| Formula | Space group | System | Theory | Remark | Atomic volume [Å^3/atom] | experiment |
|---|---|---|---|---|---|---|
| GaAl$_3$B$_4$ | R$\bar{3}$m, no. 166 | - | r²SCAN | - | 10.5 | - |
| Li$_4$RuH$_6$ | P4/mnc, no. 128 | - | r2SCAN+rVV10 | - | 9.2 | - |
| BaYAgO3 | P21/m | - | r²SCAN | - | 18.5 | - |
| ZnSnP$_2$O$_7$ | P$\bar{1}$, no. 2 | - | r²SCAN | - | 14.3 | - |
| Au$_7$Ge | Fm$\bar{3}$m, no. 225 | - | AM05 | - | 17.1 | - |
| RbSnVBr$_6$ | P312, no. 149 | - | r2SCAN+U+rVV10 | - | 35.1 | - |
| TlMnPaSe$_4$ | P2$_1$/m, no. 11 | - | r2SCAN+rVV10 | - | 27.0 | - |
| BaSr$_5$Ca$_6$ | Immm, no. 71 | - | r²SCAN | - | 50.4 | - |
| V$_4$W | R$\bar{3}$m, no. 166 | - | PBEsol | - | 13.5 | - |
| CsNbO3 | R3m | - | MS-PBEl | - | 16.3 | CsNbO3 (P21/c): volume 18.67 Å³/atom (diffraction) |
| Y$_2$Si$_2$O$_7$ | Pcca, no. 54 | - | PBEsol | - | 12.2 | Y2Si2O7 (C2/m): volume 12.92 Å³/atom (280 K, diffraction) |
| Zr$_4$Pt$_2$NiPd | Pm, no. 6 | (001) plane strained biaxially by +0.8% | r²SCAN | - | 18.6 | - |
| Cd$_{0.75}$Pb$_{0.25}$S | P6$_3$mc, no. 186 | disordered solid solution | r2SCAN+rVV10 | The cell didn't keep the structure that is given, since its atoms moved up to 1.5 Å from their sites, so its values are those of a distorted form | 26.4 | - |
| L10 Ni$_2$FeGa | I4/mmm, no. 139 | - | r²SCAN | - | 11.7 | - |
| Si$_4$Ge$_3$Sn | Pm, no. 6 | - | HSE06 | - | 22.7 | - |
| K2NiF4-type Ba$_2$SnO$_4$ | - | - | r²SCAN | - | 16.4 | volume 16.17 Å³/atom (diffraction) |
| Sr2V0.125Sn0.875O4 | I4/mmm | random alloy | r2SCAN+U | - | 14.7 | - |
| SrZrTeO6 | P312 | - | r²SCAN | - | 14.9 | - |
| MgTi$_6$S$_{12}$ | C2/m, no. 12 | - | r²SCAN | - | 19.6 | - |
| TiAsH | P$\bar{6}$m2, no. 187 | - | r²SCAN | - | 11.7 | - |
| Na$_3$AsF$_6$ | P2$_1$/c, no. 14 | - | r²SCAN | - | 13.1 | - |
| HfVSi$_2$O$_7$ | C2, no. 5 | 3 GPa | r²SCAN | - | 11.4 | - |
| MgMnF$_6$ | R$\bar{3}$, no. 148 | 10 GPa | CHGNet 0.3.0 (machine-learned potential) | - | 10.2 | - |
| Ti$_2$FeRh$_5$ | Pbam, no. 55 | - | r²SCAN | - | 13.9 | - |
| Ti$_6$SiC$_4$ | Cmcm, no. 63 | - | r²SCAN | - | 11.8 | - |
| LiAuF$_2$ | R$\bar{3}$m, no. 166 | - | HSE06 | - | 12.3 | - |
| A-type Gd$_2$O$_3$ | - | - | r²SCAN | - | 14.2 | Gd2O3 (Ia-3): volume 15.80 Å³/atom (293 K, diffraction) |
| Sr$_4$Rh$_2$Au$_2$CN | I4/mmm, no. 139 | - | MACE-MPA-0 (machine-learned potential) | - | 23.1 | - |
| Ca2Rh3Ni | R-3m | -1% uniaxial strain along [1-100] | PET-OMat-S (machine-learned potential) | - | 17.3 | - |
| Y$_5$Mo$_2$C$_7$ | Cmmm, no. 65 | - | r²SCAN | - | 14.6 | - |
| MgHPO$_3$·6H$_2$O | R3, no. 146 | - | r2SCAN+rVV10 | - | 8.3 | volume 8.66 Å³/atom (293 K, diffraction) |
| TaPt$_8$ | I4/mmm, no. 139 | - | vdW-DF2 | - | 17.3 | - |